Computed values

| crystal | space group | system | theory | remark | result | lab value |
|---|---|---|---|---|---|---|
| GaAl6 | R-3m | - | r²SCAN | - | calculated E_gap 0.00 eV | - |
| CrWO3 | R-3 | - | r2SCAN+U | - | ρ 8.76 g/cm3; E_hull (compound itself excluded from the hull) 127 meV/atom | - |
| MoTcFeB2 | Cmmm | double counting: fixed, kelvin: 600 | PBEsol+DMFT at 600 K with a fixed double counting, paramagnetic | - | energy gap from paramagnetic DMFT 0.0 eV; mass enhancement m*/m from DFT+DMFT 3.0; Sommerfeld constant per formula unit calculated within DMFT 43.3 mJ/(mol K²); maximum persistent local moment μ_loc (one Cartesian component, paramagnetic DMFT) 1.4 Bohr magnetons; highest DMFT-calculated instantaneous local moment along the quantization axis 2.17 Bohr magnetons | - |
| Hf3Zr2Ge3 | P63/mcm | - | r²SCAN | - | ρ 10.06 g/cm3; E_hull (compound itself excluded from the hull) 22 meV/atom; atomisation energy per atom 6.04 eV/atom; density of states at the Fermi level 0.41 per eV per atom | - |
| Cs6O2Te | P31m | - | r2SCAN+rVV10 | without LO-TO splitting | highest phonon wavenumber at q = 0 (without LO–TO splitting) 293 cm-1 | - |
| ZrV2H3 | C2 | - | r²SCAN | - | min. optical phonon freq. 151 cm-1; highest zone-centre vibrational wavenumber excluding the longitudinal-optical (LO) shift 1523 cm-1; vibrational frequency of hydrogen moving in phase with its own copies 1271 cm-1 | - |
| TiNBr | R-3m | - | r2SCAN+D4 | or more | largest principal value of the conduction-band effective mass tensor 50 m_0 | - |
| Ru4AlSi3 | Im-3m | - | PET-OMAD-S (machine-learned potential) | - | modulus of rigidity (Hill average) 113.6 GPa; VRH-averaged elastic modulus E 293.7 GPa; Γ-point frequency of the computational cell's topmost phonon branch 367.0 cm-1; Poisson's ratio ν_H in the Hill approximation 0.293; longitudinal acoustic velocity (polycrystalline average) 6.708 km/s; v_t (polycrystal) 3.628 km/s | - |
| MoTe2 | - | sheet | r²SCAN | - | CBM depth below vacuum 3.88 eV | - |
| Rb2Te3 | Immm | - | r2SCAN+rVV10 | - | total magnetic moment per atom 0.00 μB/atom | - |
| SrIrSi | P4/nmm | - | r²SCAN | - | bulk modulus 43 GPa | - |
| ordered In0.5Al0.5N | R3m | under biaxial strain of +0.5% in the (0001) plane | GGA-PBEsol | - | bulk modulus 158 GPa | - |
| CaGe2 | I4/mmm | - | GGA-PBEsol | - | lowest q = 0 optical phonon frequency ν_opt (minus sign if imaginary) 109.6 cm-1 | - |
| NaGaSi2N4 | Pc | - | r2SCAN+rVV10 | - | total magnetic moment per atom 0.00 μB/atom | - |
| ordered Cd0.6Hg0.2Zn0.2Te | P1 | - | GGA-PBEsol | - | ρ 6.261 g/cm3; mean distance to the closest neighbouring atom 2.739 Å; lattice constant a 7.848 Å; b-axis lattice constant 9.054 Å; c-axis lattice parameter 10.15 Å; average distance from Cd to its 4 nearest neighbors 2.806 Å | - |
| CuAuBr4 | P42/m | - | r2SCAN+rVV10 | - | ρ 5.51 g/cm3; E_hull (compound itself excluded from the hull) 28 meV/atom; atomisation energy per atom 2.57 eV/atom | - |
| KGdRu4P4 | P4/mmm | - | r²SCAN | - | ρ 6.64 g/cm3; E_hull (compound itself excluded from the hull) -2 meV/atom; atomisation energy per atom 5.29 eV/atom; density of states at the Fermi level 0.35 per eV per atom | - |
| chalcopyrite AgAlS2 | I-42d | start: r²SCAN | G0W0@r2SCAN | - | minimum direct gap from r²SCAN-based G₀W₀ 3.44 eV; energy difference between the lowest direct and fundamental quasiparticle gaps (G₀W₀, r²SCAN starting point) 0.00 eV | band gap 3.13 eV (chalcopyrite) |
| LiBaPo3 | C2/c | - | the learned potential PET-MAD, at its own relaxed structure and not DFT's | - | MLIP-relaxed volume 39.74 Å^3/atom; ML-potential energy of formation for structures optimised with the same potential -0.981 eV/atom | - |
| fluorite-type AuIn2 | - | under biaxial strain of -2% in the (001) plane | PBEsol+D3(BJ) | - | density of electronic states g(E) within roughly 0.2 eV on either side of the Fermi level 0.314 states/eV per atom; average v_F 11.92 10⁵ m/s; average in-plane normal stress (+ tensile, − compressive) -1.865 GPa | - |
| Ni2SnS4 | Cmmm | transition: Néel | r2SCAN fit to orders | - | θ_CW (fit to energies of magnetic configurations) -1432 K | - |
| ZrV2C2 | P21212 | - | GGA-PBE | - | total magnetic moment per atom 0.00 μB/atom | - |
| Hf2N2O | Cmc21 | - | HSE06@PBE | - | calculated E_gap 4.50 eV | - |
| Ba8Hg2O7I2 | C222 | - | HSE06 | - | calculated E_g^dir 1.97 eV | - |
| Fe2NiGa | P42/mmc | - | GGA-PBE | - | maximum local moment m_max 2.61 Bohr magnetons; saturation magnetisation μ_0M_s 1.16 T; spin polarization ratio at the Fermi energy (absolute value) 46 %; E(lowest non-FM order) − E(FM) 134 meV per magnetic atom | Fe2NiGa (inverse Heusler, Hg2CuTi type, F-43m): saturation moment per atom 1.222 μB (SQUID magnetometry) |
| YC2 | P6/mmm | using the YB2 cell parameters | GGA-PBEsol | - | density of electronic states g(E) within roughly 0.2 eV on either side of the Fermi level 0.456 states/eV per atom; direction-averaged ω_p 7.310 eV; unscreened plasma energy in the basal plane 8.119 eV; intraband plasma frequency ω_p (E ∥ c) 5.336 eV; directionally averaged resistivity–mean free path product 7.054 10⁻¹⁶ Ω m²; (ρλ)_ab 5.812 10⁻¹⁶ Ω m² | - |
| Lu2Ni4SiP3 | P4mm | - | r²SCAN | - | total magnetic moment per atom 0.00 μB/atom | - |
| Li7Zn | P-6m2 | - | PET-OMAD-S (machine-learned potential) | - | modulus of rigidity (Hill average) 9.96 GPa; VRH-averaged elastic modulus E 25.08 GPa; Γ-point frequency of the computational cell's topmost phonon branch 388.3 cm-1; mixing enthalpy (reference states: Li and Zn, both in space group P63/mmc) -27.81 meV/atom; Poisson's ratio ν_H in the Hill approximation 0.259; longitudinal acoustic velocity (polycrystalline average) 4.773 km/s | - |
| RuPtAgAl | F-43m | - | r²SCAN | without LO-TO splitting | highest phonon wavenumber at q = 0 (without LO–TO splitting) 251 cm-1 | - |
| pyrite-type RhSe2 | - | - | r²SCAN | - | calculated E_gap 0.00 eV | RhSe2 (IrSe2 structure, Pnma): optical gap 0.6 eV (polycrystal, n-type) |
| Mn4PbSb3 | P63/mmc | - | r²SCAN | - | maximum local moment m_max 3.98 Bohr magnetons; saturation magnetisation μ_0M_s 0.98 T; spin polarization ratio at the Fermi energy (absolute value) 30 %; E(lowest non-FM order) − E(FM) 88 meV per magnetic atom | - |
| InAu7O4 | C2/m | - | HSE06 | - | calculated E_g^dir 1.624 eV | - |